First-principles data

* Y6Pt2Te3Se (C2/m): r²SCAN+rVV10 mean Bader charge (Y) 1.76 e, mean Bader charge (Pt) -2.40 e, mean Bader charge (Te) -1.41 e, mean Bader charge (Se) -1.51 e
* orthorhombic SnAg3, uniaxial strain ε = -1.5% along [010]: PET-MAD-S 1.6 (machine-learned potential) lowest optical phonon at the zone centre (negative if imaginary) 53.46 cm⁻¹
* TaV2N (C2/m): r²SCAN states at the Fermi level 0.51 per eV per atom
* CrNaSi2O6 pyroxene: BEEF-vdW (remark: in its own antiferromagnetic order) net moment 0.00 μB per atom
* Cr2F5 (No. 15), for T = 300 K: r²SCAN+U cubic forces at classical thermal displacements percent of harmonic 19, four phonon percent of heat carrying phonons scattering 19, tunnelling percent of conductivity 15
* Zn3MgO4 (No. 8): HSE calculated least direct gap 3.06 eV, density 4.96 g/cm³, energy above competing phases 19 meV/atom [experiment: Mg0.25Zn0.75O (alloy, wurtzite, P63mc): band gap 3.8 eV (film, 300 K, optical absorption)]
* Al5Ti3 (No. 65): r²SCAN unscreened plasma energy of free electrons 3.85 eV, least unscreened plasma energy over polarisations 3.77 eV, lowest plasmon 16.57 eV, plasmonic quality −ε1/ε2 at 633 nm 0.06, sunlight absorbed by an opaque piece 41 %, daylight through a 10 nm film 25 %
* Bi2B8O15 (No. 2): r²SCAN shifted to the HSE06 gap refractive index at 589 nm (at 43° from c) 1.69, refractive index at 589 nm (at 47° from c) 1.73, refractive index at 589 nm (at 12° from b) 1.79
* AlIn2ScN4 (No. 65), under 6 GPa: HSE longest distance from N to its first shell of neighbours 2.342 Å, change in volume -2.608 %
* Ti2PbO6 (No. 12), for T = 600 K: r²SCAN lattice thermal conductivity within one 100 nm grain (a) 2.1 W/(m K), lattice thermal conductivity within one 100 nm grain (b) 3.8 W/(m K), lattice thermal conductivity within one 100 nm grain (c) 2.2 W/(m K)
* Fd-3m LiGa(111) on Fm-3m NiSi2(111): r²SCAN+rVV10 work of separation 1.47 J/m², shortest distance across 2.52 Å, contact potential -1.45 eV
* Co2EuP2 (No. 139): r²SCAN+U Curie temperature 159 K, mean field temperature 203 K, magnon bandwidth 274 meV
* CuAu-I ordered GaInAs2, Be_Ga-V_In associate, compositionally ordered alloy: HSE (remark: Be_Ga–v_In(0) can rearrange into a lower defect; the host may rearrange around Be_Ga–v_In(0); Be_Ga–v_In can rearrange into a lower defect; v_In can rearrange into a lower defect) binding energy (positive if they attract) (Fermi level at the valence band's top) 0.93 eV, binding energy (positive if they attract) (Fermi level at mid-gap) 0.37 eV, binding energy (positive if they attract) (between neutral defects) 0.93 eV
* Cr3N (No. 182), under biaxial strain of -4.5% in the (0001) plane: r²SCAN density of states within about 0.2 eV of the Fermi level 0.844 states/eV per atom, energy relative to the unstrained cell 68.38 meV/atom, mean in-plane stress, positive in tension -25.82 GPa
* Sn2Rh2Ca (No. 139): r²SCAN plasma frequency 4.10 eV, rms Fermi velocity 6.49 ×10⁵ m/s, resistivity times mean free path 19.8 ×10⁻¹⁶ Ω m², lowest plasma frequency 3.61 eV, highest plasma frequency 4.94 eV, resistivity times mean free path along best axis 15.6 ×10⁻¹⁶ Ω m²
* Bi2S6O21 (No. 2), point defect V_O, Wyck. 2i, x/a = 0.27, y/b = 0.72, z/c = 0.44: DD-RSH-CAM transition level above valence band (+2/0) 3.26 eV, transition level below conduction band (+2/0) 4.87 eV
* ML phosphorene on an IrTe2 electrode: r²SCAN+rVV10 with HSE06 band edges (remark: this method failed a lab check: a barrier's change between two contacts, against spectra) electron barrier 1.069 eV, hole barrier 0.448 eV
* Zn3Rh4Mg (No. 166): r²SCAN states at the Fermi level 0.50 per eV per atom
* Ca6Ag5Ge (Cmmm): r²SCAN electrons per atom (filled shells, Ag 4d) 9.9, band centre from the Fermi level (filled shells, Ag 4d) -5.00 eV, electrons per atom (filled shells, Ge 4s) 1.8, band centre from the Fermi level (filled shells, Ge 4s) -7.94 eV, electrons per atom (filled shells, Ge 4p) 4.2, band centre from the Fermi level (filled shells, Ge 4p) -1.52 eV
* CaMgMo2O8 (I-4m2): r²SCAN shifted to the HSE06 gap refractive index at 589 nm (across c) 1.98, refractive index at 589 nm (along c) 2.08
* α-VTeO4, for T = 600 K: r²SCAN+U+rVV10 frequency below which heat is carried (50%) 61 cm-1, frequency below which heat is carried (90%) 325 cm-1
* Pd3Zn5 (Cmmm): r²SCAN volume 14.0 Å³ per atom
* ReY2Ba3O9 (No. 164): r²SCAN (remark: has imaginary modes) most imaginary phonon frequency -396 cm-1
* Pd3Zn (Cmmm), on the lattice of Pd3Au: HSE density of states within about 0.2 eV of the Fermi level 0.499 states/eV per atom, mean Fermi velocity 6.149 10⁵ m/s